Simulation summary

crystal; symmetry; functional; result; measured
ScYLa2Te4; P2/m; r2SCAN+rVV10; "energy above hull 37 meV/atom; cohesive energy 5.00 eV/atom; states at Fermi level 0.64 per eV per atom; unenhanced Sommerfeld coefficient 12.16 mJ/(mol K²); density 6.32 g/cm³; formation energy with spin-orbit coupling -1.611 eV/atom"; -
InAsTe3; P21/m; r2SCAN+rVV10; "energy above hull 25 meV/atom; cohesive energy 2.84 eV/atom; states at Fermi level 0.02 per eV per atom; unenhanced Sommerfeld coefficient 0.25 mJ/(mol K²); density 6.32 g/cm³; formation energy with spin-orbit coupling -0.190 eV/atom"; -
MgHf2In; P4/mmm; r2SCAN; "energy above hull 64 meV/atom; cohesive energy 4.31 eV/atom; states at Fermi level 0.83 per eV per atom; unenhanced Sommerfeld coefficient 7.84 mJ/(mol K²); density 9.70 g/cm³; formation energy with spin-orbit coupling -0.102 eV/atom"; -
PbAgCs2F6; Fm-3m; r2SCAN; "energy above hull 6 meV/atom; cohesive energy 3.63 eV/atom; states at Fermi level 0.16 per eV per atom; unenhanced Sommerfeld coefficient 3.7 mJ/(mol K²); density 5.90 g/cm³; formation energy with spin-orbit coupling -2.363 eV/atom"; -
Pd2CoZr6; P-62m; r2SCAN; "energy above hull 72 meV/atom; cohesive energy 5.56 eV/atom; states at Fermi level 0.79 per eV per atom; unenhanced Sommerfeld coefficient 16.65 mJ/(mol K²); density 7.72 g/cm³"; -
Sc3RuGa3Ge2; P-62m; r2SCAN; "energy above hull 0.0 meV/atom; cohesive energy 4.62 eV/atom; states at Fermi level 0.25 per eV per atom; unenhanced Sommerfeld coefficient 5.22 mJ/(mol K²); density 6.28 g/cm³"; -
Y4V2Zn3C3; C2/c; r2SCAN; "energy above hull 92 meV/atom; cohesive energy 4.84 eV/atom; states at Fermi level 0.41 per eV per atom; unenhanced Sommerfeld coefficient 11.6 mJ/(mol K²); density 5.61 g/cm³"; -
Nb3Se4; C2/m; r2SCAN; "energy above hull 56 meV/atom; cohesive energy 5.17 eV/atom; states at Fermi level 0.24 per eV per atom; unenhanced Sommerfeld coefficient 3.92 mJ/(mol K²); density 6.89 g/cm³"; Nb3Se4 (P63/m): Sommerfeld coefficient = 21.42 mJ/(mol K²)
Cs3Cu2SnBr9; P-3m1; r2SCAN+rVV10; "energy above hull 30 meV/atom; cohesive energy 3.05 eV/atom; states at Fermi level 0.27 per eV per atom; unenhanced Sommerfeld coefficient 9.4 mJ/(mol K²); density 5.02 g/cm³; formation energy with spin-orbit coupling -1.215 eV/atom"; -
red copper oxide (Cu2O); Imma; r2SCAN; "energy above hull 148 meV/atom; cohesive energy 3.91 eV/atom; states at Fermi level 0.005 per eV per atom; unenhanced Sommerfeld coefficient 0.033 mJ/(mol K²); density 6.07 g/cm³"; "Cu2O (Pn-3m): cohesive energy = 1094.4 kJ/mol (standard enthalpy of atomisation at 298 K); Cu2O (cubic, Pn-3m): density = 6 g/cm³ (298 K)"
BaAgGaSn2; I-4m2; r2SCAN; "energy above hull 31 meV/atom; cohesive energy 3.28 eV/atom; states at Fermi level 0.25 per eV per atom; unenhanced Sommerfeld coefficient 2.95 mJ/(mol K²); density 6.73 g/cm³; formation energy with spin-orbit coupling -0.427 eV/atom"; -
Nb2V2CoNi; Amm2; r2SCAN; "energy above hull 24 meV/atom; cohesive energy 5.41 eV/atom; states at Fermi level 0.93 per eV per atom; unenhanced Sommerfeld coefficient 13.08 mJ/(mol K²); density 8.10 g/cm³"; -
Pb6S5; C2/m; r2SCAN+rVV10; "energy above hull 100 meV/atom; cohesive energy 3.60 eV/atom; states at Fermi level 0.05 per eV per atom; unenhanced Sommerfeld coefficient 1.3 mJ/(mol K²); density 7.78 g/cm³; formation energy with spin-orbit coupling -0.410 eV/atom"; -
Sn5AuP4; I4/mmm; r2SCAN; "energy above hull 62 meV/atom; cohesive energy 3.34 eV/atom; states at Fermi level 0.39 per eV per atom; unenhanced Sommerfeld coefficient 9.2 mJ/(mol K²); density 6.98 g/cm³; formation energy with spin-orbit coupling -0.004 eV/atom"; -
Zr3NiIr2Al3; P-62m; r2SCAN; "energy above hull 12 meV/atom; cohesive energy 6.10 eV/atom; states at Fermi level 0.42 per eV per atom; unenhanced Sommerfeld coefficient 8.91 mJ/(mol K²); density 8.75 g/cm³; formation energy with spin-orbit coupling -0.905 eV/atom"; -
ScK2Te3O12; R-3m; r2SCAN; "energy above hull 38 meV/atom; cohesive energy 4.18 eV/atom; states at Fermi level 0.30 per eV per atom; unenhanced Sommerfeld coefficient 12.6 mJ/(mol K²); density 4.29 g/cm³; formation energy with spin-orbit coupling -1.573 eV/atom"; -
SnIn2BiTe4; P2/m; r2SCAN+rVV10; "energy above hull 44 meV/atom; cohesive energy 2.97 eV/atom; states at Fermi level 0.38 per eV per atom; unenhanced Sommerfeld coefficient 7.20 mJ/(mol K²); density 7.03 g/cm³; formation energy with spin-orbit coupling -0.289 eV/atom"; -
GaCu2AgS4; Pmn2_1; r2SCAN; "energy above hull 51 meV/atom; cohesive energy 3.58 eV/atom; states at Fermi level 0.75 per eV per atom; unenhanced Sommerfeld coefficient 14.24 mJ/(mol K²); density 4.67 g/cm³"; -
Sn3ZnSc5; P6_3/mcm; r2SCAN; "energy above hull 1 meV/atom; cohesive energy 4.18 eV/atom; states at Fermi level 0.72 per eV per atom; unenhanced Sommerfeld coefficient 15.21 mJ/(mol K²); density 5.45 g/cm³; formation energy with spin-orbit coupling -0.690 eV/atom"; -
Pt4La3; R-3; r2SCAN; "energy above hull 0.0 meV/atom; cohesive energy 6.16 eV/atom; states at Fermi level 0.46 per eV per atom; unenhanced Sommerfeld coefficient 7.63 mJ/(mol K²); density 12.17 g/cm³; formation energy with spin-orbit coupling -1.173 eV/atom"; Sommerfeld coefficient = 15.47 mJ/(mol K²) (with under 20% LaPt₂ impurity, up to 2 K, by relaxation calorimetry, on a polycrystal)
IrHfCa; P4/nmm; r2SCAN; "energy above hull 27 meV/atom; cohesive energy 5.86 eV/atom; states at Fermi level 1.02 per eV per atom; unenhanced Sommerfeld coefficient 7.23 mJ/(mol K²); density 9.31 g/cm³; formation energy with spin-orbit coupling -0.672 eV/atom"; -
Cd2Mg6Ba; P4/mmm; r2SCAN; "energy above hull 28 meV/atom; cohesive energy 1.74 eV/atom; states at Fermi level 0.43 per eV per atom; unenhanced Sommerfeld coefficient 9.09 mJ/(mol K²); density 3.57 g/cm³"; -
PtTiZr2N; P4/mmm; r2SCAN; "energy above hull 87 meV/atom; cohesive energy 6.58 eV/atom; states at Fermi level 0.58 per eV per atom; unenhanced Sommerfeld coefficient 6.80 mJ/(mol K²); density 9.12 g/cm³; formation energy with spin-orbit coupling -1.271 eV/atom"; -
Zn3Sr2Ge; Pmm2; r2SCAN; "energy above hull 36 meV/atom; cohesive energy 2.39 eV/atom; states at Fermi level 0.48 per eV per atom; unenhanced Sommerfeld coefficient 6.72 mJ/(mol K²); density 4.91 g/cm³"; -
Ag3MgLa2; P-3m1; r2SCAN; "energy above hull 42 meV/atom; cohesive energy 3.27 eV/atom; states at Fermi level 0.76 per eV per atom; unenhanced Sommerfeld coefficient 10.80 mJ/(mol K²); density 6.91 g/cm³"; -
V3W3Mo; P-1; r2SCAN; "energy above hull 14 meV/atom; cohesive energy 6.31 eV/atom; states at Fermi level 0.61 per eV per atom; unenhanced Sommerfeld coefficient 10.15 mJ/(mol K²); density 12.9 g/cm³; formation energy with spin-orbit coupling -0.080 eV/atom"; -
elemental antimony (Sb); Cmce; r2SCAN+rVV10; "energy above hull 39 meV/atom; cohesive energy 2.76 eV/atom; states at Fermi level 0.09 per eV per atom; unenhanced Sommerfeld coefficient 0.20 mJ/(mol K²); density 6.33 g/cm³; formation energy with spin-orbit coupling 0.040 eV/atom"; "Sb (R-3m): cohesive energy = 262 kJ/mol (heat of atomization), Sommerfeld coefficient = 0.11 mJ/(mol K²) (low-temperature heat capacity); Sb (amorphous, IV, explosive): formation enthalpy = 2.54 kcal/mol (298 K, relative to crystalline Sb III); Sb (α, R-3m): density = 6.68 g/cm³"
AgY4SeS2; P2/m; r2SCAN; "energy above hull 54 meV/atom; cohesive energy 5.14 eV/atom; states at Fermi level 0.61 per eV per atom; unenhanced Sommerfeld coefficient 11.60 mJ/(mol K²); density 5.47 g/cm³"; -
Ag4F3; Amm2; r2SCAN; "energy above hull 72 meV/atom; cohesive energy 2.98 eV/atom; states at Fermi level 0.24 per eV per atom; unenhanced Sommerfeld coefficient 3.99 mJ/(mol K²); density 7.98 g/cm³"; -
In4PtIrLa2; Amm2; r2SCAN; "energy above hull 10 meV/atom; cohesive energy 4.58 eV/atom; states at Fermi level 0.60 per eV per atom; unenhanced Sommerfeld coefficient 11.36 mJ/(mol K²); density 9.89 g/cm³; formation energy with spin-orbit coupling -0.788 eV/atom"; -
Ba6Si2Sb; Immm; r2SCAN; "energy above hull 59 meV/atom; cohesive energy 3.29 eV/atom; states at Fermi level 0.33 per eV per atom; unenhanced Sommerfeld coefficient 6.93 mJ/(mol K²); density 4.50 g/cm³; formation energy with spin-orbit coupling -0.613 eV/atom"; -
Ga4Zn3PdSr2; P-4m2; r2SCAN; "energy above hull 41 meV/atom; cohesive energy 2.82 eV/atom; states at Fermi level 0.43 per eV per atom; unenhanced Sommerfeld coefficient 10.2 mJ/(mol K²); density 6.23 g/cm³"; -